DFT results

At the r²SCAN level, trigonal Au$_6$GeBi$_2$ (P-3m1, #164) shows an electrons per atom (filled shells, Bi 6s) of 2.0, a band centre from the Fermi level (filled shells, Bi 6s) of -11.15 eV, an electrons per atom (filled shells, Bi 6p) of 3.1 and a band centre from the Fermi level (filled shells, Bi 6p) of -3.71 eV. According to r2SCAN+U, orthorhombic Fe$_2$TiO$_5$ (Cmcm, #63) has an isochoric specific heat at 298 K of 0.630 J/(g K). According to r²SCAN, tetragonal Cu$_2$BeSnTe$_4$ (I-4, #82) has a mean static permittivity of 14.7, a mean polar phonon of 24 meV and a mean phonon of 20 meV. According to r2SCAN+rVV10, Er5Bi2 (Cmcm) (remark: 4f levels left out) has a calculated band gap of 0.00 eV. At the r²SCAN level, an yttrium-on-hafnium substitution paired with a lanthanum-on-hafnium substitution ($\mathrm{Y_{Hf}}$–$\mathrm{La_{Hf}}$) in orthorhombic HfO$_2$ (Pca2$_1$, #29) shows a metastable transition level above valence band (0/-1) of 0.30 eV and a metastable transition level above valence band (-1/-2) of 0.25 eV. According to r²SCAN, FeB-type YCu (Pnma) has an energy of formation of -0.24 eV/atom. In the lab, YCu (Pm-3m) shows a formation enthalpy of -39 kJ/mol. At the rMS-RPBEl level, FeCo2NiB2 (Fmm2) shows a density of states within about 0.4 eV of the Fermi level of 0.657 states/eV per atom, a spin polarisation near the Fermi level of -55.44 % and a largest spin moment on one atom of 2.414 μB. At the optB88-vdW level, orthorhombic Ta$_3$Ag$_2$ (Fmmm, #69) shows a calculated band gap of 0.00 eV. At the r2SCAN+rVV10 level, Ba3Al2P4 (Pnma) (at 600 K) shows a median free path (heat carriers) of 26 nm, a median speed (heat carriers) of 2.3 km/s and a median lifetime (heat carriers) of 11 ps. According to r²SCAN, trigonal Ba$_3$CaRu$_2$O$_9$ (P-3m1, #164) has an electron mass (in the ab plane) of 1.8 m_e and an electron mass (along c) of 4.3 m_e. At the r2SCAN+rVV10 level, cubic Cs$_2$Po (Fm-3m, #225) shows a mean on site force constant (Cs) of 20 N/m and a mean on site force constant (Po) of 33 N/m. At the HSE level, monoclinic ordered MgGeSb$_{1.5}$P$_{0.5}$ (C2, #5) shows a calculated band gap of 1.18 eV. According to r²SCAN, a (011) slab of monoclinic K$_2$Pd$_3$P$_2$ (P2$_1$/c, #14) has an adsorption energy of whole H2S in r2SCAN of -0.64 eV. According to a dielectric-dependent hybrid + spin-orbit coupling, LaAl0.5In0.5O3/KNbO3 on KNbO3(001) (remark: this method failed a lab check: barrier for electrons) has an electron barrier from the first layer into the second of -3.004 eV. At the r2SCAN+rVV10 with HSE06 band edges level, a chlorine-on-oxygen substitution ($\mathrm{Cl_{O}}$) in triclinic C$_{18}$H$_{15}$CrNO$_3$ (P-1, #2) (site 2i at 0.41 0.1 0.03) shows a zero phonon line (electron capture at charge +1) of 2.47 eV, a relaxation energy (electron capture at charge +1) of 0.81 eV, a mean phonon energy (electron capture at charge +1) of 75 meV, a lower bound on the Huang Rhys factor (electron capture at charge +1) of 10.7, a classical barrier to nonradiative capture (electron capture at charge +1) of 0.86 eV and an emission peak if radiative (electron capture at charge +1) of 1.66 eV. At the r²SCAN level, triclinic CsBaSi$_2$NH$_6$F$_{22}$ (P1, #1) shows a shear modulus of 5 GPa and a Young's modulus of 13 GPa.